Ni3TeO6 (space group R3); r2SCANh; E_f: -1.36 eV atom⁻¹ [experiment: formation enthalpy -1265 kJ/mol (powder, 298 K, transpiration vapour pressure)]
Ta5VC6 (space group P-3m1); r2SCAN-L (remark: doubtful: it includes the strain energy of another functional's geometry); E_f: -0.65 eV atom⁻¹